First-principles data

[r2SCAN + SOC] K2P2S6 (Immm), p-type conduction: Seebeck coefficient at 600 K and a carrier concentration of 1e+18 cm⁻³ = 685 uV/K, Seebeck coefficient at 600 K and a carrier concentration of 1e+19 cm⁻³ = 487 uV/K, Seebeck coefficient at 600 K and a carrier concentration of 1e+20 cm⁻³ = 289 uV/K, Seebeck coefficient at 600 K and a carrier concentration of 1e+21 cm⁻³ = 103 uV/K
[DFT-r2SCAN] Fe3Co4Ga (P4/mmm), (112) facet: γ_surf = 2.5 J/m^2
[r2SCAN+U+rVV10] FeTa2F12 (P-1): phonon contribution to the Helmholtz free energy (T = 50 K) = 54 meV per atom, phonon contribution to the Helmholtz free energy (T = 100 K) = 51 meV per atom, phonon contribution to the Helmholtz free energy (T = 200 K) = 37 meV per atom, phonon contribution to the Helmholtz free energy (T = 298 K) = 14 meV per atom, phonon contribution to the Helmholtz free energy (T = 600 K) = -95 meV per atom, phonon contribution to the Helmholtz free energy (T = 1000 K) = -296 meV per atom
[DFT-r2SCAN] CaMgCuGe2 (I-4m2): R(450 nm) = 49 %, R(550 nm) = 46 %, R(633 nm) = 43 %, R(650 nm) = 43 %
[DFT-r2SCAN] Hf8C5 (R-3m): bare plasma frequency ω_pl = 2.34 eV, rms Fermi velocity ⟨v_F²⟩^(1/2) = 3.30 ×10⁵ m/s, product of resistivity and mean free path = 32.3 ×10⁻¹⁶ Ω m², plasma frequency along the direction where it is lowest = 2.33 eV, ħω_p (max) = 2.37 eV, figure of merit ρλ along the optimal transport axis = 32.2 ×10⁻¹⁶ Ω m²
[DFT-HSE06] Pb2Se3 (R-3m): density of states N(E) averaged over approximately E_F ± 0.2 eV = 0.489 states/eV per atom
[DFT-r2SCAN] TiCuAl2 (P4/mmm): bare plasma frequency ω_pl = 4.62 eV, rms Fermi velocity ⟨v_F²⟩^(1/2) = 5.24 ×10⁵ m/s, product of resistivity and mean free path = 13.2 ×10⁻¹⁶ Ω m², plasma frequency along the direction where it is lowest = 4.30 eV, ħω_p (max) = 5.19 eV, figure of merit ρλ along the optimal transport axis = 10.0 ×10⁻¹⁶ Ω m²
[DFT-r2SCAN] Ca3P14 (P21/c): formation energy relative to the convex hull = 40 meV per atom, cohesive energy of the solid = 3.66 eV per atom, ρ_calc = 2.38 g/cm³
[r2SCAN+U] MgCo2O4 (Fd-3m): c_v at 298 K = 0.566 J/(g K)
[DFT-r2SCAN] ZrIr2Zn (P4/mmm): volume-normalized absorption cross section of a small nanosphere in water (400–700 nm) = 8.2 μm²/μm³, volume-normalized absorption cross section of a small nanosphere in water (700–1350 nm) = 3.0 μm²/μm³
[GLLB-SC] Sc2SbAsO6 (R3m), -1.6% biaxial strain in the (10-10) plane: theoretical E_g = 6.3 eV
[DFT-r2SCAN] TaNS (R-3m), (0001) surface: γ_surf = 0.0 J/m^2
[DFT-HSE06] CaGa2Br6 (R3): theoretical E_g = 4.1 eV
[DFT-PBEsol] CV2 (Pbcn): V/N = 11 Å³/atom [expt.: volume = 10.99 Å³/atom (diffraction)]
[DFT-r2SCAN] CsCu3O2 (P-3m1), at 300 K: frequency at which the normalised accumulated lattice thermal conductivity for 100 nm crystallites reaches 50% = 61 cm^-1, frequency at which the normalised accumulated lattice thermal conductivity for 100 nm crystallites reaches 90% = 178 cm^-1
[DFT-r2SCAN] Na5Pr4Ge4O16F (I-4), at 300 K: intragrain lattice thermal conductivity along a for a grain size of 100 nm = 0.95 W/(m·K), single-grain lattice thermal conductivity κ_l (b axis, 100 nm grain) = 0.95 W/(m·K), intragrain lattice thermal conductivity along c for a grain size of 100 nm = 1.3 W/(m·K)